First-principles data

Formula, Symmetry, System, Method, Mean atomic volume [Å³ per atom], experiment
87R-SiC, R3m, -0.75% uniaxial strain along [1-100], HSE06 hybrid DFT, 10, unstrained SiC (R3m): volume 10.36 Å³/atom (diffraction)
CaRhAl4Si2, P4/mmm, -, r2SCAN meta-GGA, 18, -
Y4MgPt, F-43m, -, r2SCAN meta-GGA, 28, -
Sr2Ca5Sn3N2, Cmmm, -, r2SCAN meta-GGA, 25, -
Ca3PuTi4O12, Pm, -, r2SCAN+U, 11, -
TaV2 Laves phase, Fd-3m, -, HSE06+D3, 14, volume 15.29 Å³/atom (diffraction)
Ta2Ni4Al5Ge, I4/mmm, -, DFT (PBEsol), 13, -
Co5Ir, Amm2, -, r2SCAN meta-GGA, 11, -